Sc3Zn4Si2 (space group P-62m) was studied in AM05, where its formation energy equals -0.60 eV per atom.

orthorhombic Y₂AsN (space group Pnma) was studied in DFT (r2SCAN), where its formation energy equals -1.75 eV per atom.

tetragonal Sc₂Zr₂SbAs (space group I4mm) was studied in DFT (r2SCAN), where its formation energy equals -0.93 eV per atom.

tetragonal Pt₂Co₂SiGe (space group P4mm) was studied in DFT (PBEsol), where its formation energy equals -0.44 eV per atom.

Within r2SCAN+U, trigonal Sr₃MnTa₂O₉ (space group P-3m1) is found to have a formation energy of -3.23 eV per atom.

Within MACE-MPA-0 (machine-learned potential), monoclinic La₂AgP₂O (space group C2/m) is found to have a formation energy of -1.76 eV per atom.

Within PET-OMat-S (machine-learned potential), orthorhombic FeCoPtPd (space group Pmmm) is found to have a formation energy of -0.11 eV per atom.

Within r2SCAN+rVV10, monoclinic CsY₅Te₈ (space group C2/m) is found to have a formation energy of -1.68 eV per atom.

Within r2SCAN+rVV10, SiNF (space group Pmn21) is found to have a formation energy of -2.21 eV per atom.

triclinic Na₆Ba₃Zr₂₆N₃₉ (space group P1) was studied in DFT (r2SCAN), where its formation energy equals -1.61 eV per atom.

Within WC, tetragonal MgNiIn (space group I4mm) is found to have a formation energy of -0.11 eV per atom.

cubic Ta₃NbMo₄ (space group Im-3m) was studied in hybrid DFT (HSE06), where its formation energy equals -0.19 eV per atom.

triclinic PbCdSn₂Se₄ (space group P-1) was studied in DFT (r2SCAN), where its formation energy equals -0.52 eV per atom.

In experiments on Mg2Si (Fm-3m), the formation enthalpy is -67 kJ/mol. Within HSE06+D3, Mg2Si (space group Fm-3m) is found to have a formation energy of -0.20 eV per atom.

Within PET-OMat-S+D3(BJ) (machine-learned potential), monoclinic Ag₂SrI₄ (space group C2/m) is found to have a formation energy of -1.06 eV per atom.

Within DFT (r2SCAN), cubic ThTl₃ (space group Pm-3m) is found to have a formation energy of -0.23 eV per atom.